Simulation summary

| Compound | Symmetry | Method | Remark | Result | measured |
|---|---|---|---|---|---|
| SbTeSe₄ | C2 | optPBE-vdW | - | average DOS within approximately ±0.4 eV of the Fermi level 0.361 states/eV per atom | - |
| Mg₂Ga₅ | I4/mmm | r²SCAN | - | plasma frequency along the a axis 5.4 eV; c-axis plasma frequency 3.7 eV | - |
| MgBi₂ | I4₁22 | r²SCAN+rVV10 | - | B_0 31 GPa | - |
| Pr₂O₂Se(011̄1) [P3̄m1]/BiVO₄(110) [C2/c], lattice match 2 | - | r²SCAN+rVV10 | - | interfacial work of separation 0.656 J m⁻²; shortest interfacial contact distance 2.12 angstrom; dipole-induced potential shift at the interface 0.360 eV | - |
| ScTi2Cu4 | I4/mmm | r²SCAN | - | volume-normalized absorption cross section of a small nanosphere in water (400–700 nm) 15 μm²/μm³; volume-normalized absorption cross section of a small nanosphere in water (700–1350 nm) 4.8 μm²/μm³ | - |
| VB(010) [Cmcm]/BaTiO₃(112̄0) [R3m] | - | r²SCAN+rVV10 | - | shortest interfacial contact distance 1.90 angstrom; dipole-induced potential shift at the interface 0.65 eV | - |
| LaTa2Al4 | I4/mmm | r²SCAN | - | reflectivity for light of wavelength 450 nm 59 %; reflectivity for light of wavelength 550 nm 49 %; reflectivity for light of wavelength 633 nm 50 %; reflectivity for light of wavelength 650 nm 51 % | - |
| Al₄PAs₂Sb | P4̄2m | DFT-LDA | - | electron band mass 0.19 m_0 | - |
| CuCd₂GaTe₄ | I4̄2m | r²SCAN with spin–orbit coupling | The undoped crystal's own electrons and holes change the coefficient by 10 μV/K or more up to 10¹⁹ per cm³ at 900 K, and the second set's often at heavier doping and lower temperature too. Those values hang on the gap, and on giving electrons and holes the same relaxation time. r2SCAN usually makes a gap too narrow. HSE06 gives these bands a gap of 1.09 eV | intrinsic σ/τ along the a axis at 600 K 0.0081 ×10¹⁸ per Ω m s; intrinsic σ/τ along the a axis at 900 K 0.11 ×10¹⁸ per Ω m s; intrinsic c-axis conductivity normalised by the relaxation time τ at 600 K 0.0071 ×10¹⁸ per Ω m s; intrinsic c-axis conductivity normalised by the relaxation time τ at 900 K 0.089 ×10¹⁸ per Ω m s | - |
| PdSe | P4₂/m | r²SCAN | - | volume per atom 20.1 Å^3/atom | PdSe (P42/mbc): volume 19.50 Å³/atom (153 K, diffraction) |
| Ba2YInTe5 | Cmc21 | r²SCAN and r²SCAN+rVV10 | - | largest linear electro-optic coefficient 5.42 pm/V; largest product of the cubed refractive index and the Pockels coefficient 120 pm/V; maximum electro-optic figure of merit n³r/ε (ε along the field) 8.34 pm/V | - |
| In5Np2Cl12 | C2/m | r²SCAN+U | - | occupation n_5s per In atom 1.7; In 5s-band center vs. VBM (occupied states) -3.47 eV; occupation n_5p per In atom 0.9; occupation n_6d per Np atom 1.6; occupation n_5f per Np atom 4.2; Np 5f-band center vs. VBM (occupied states) -1.31 eV | - |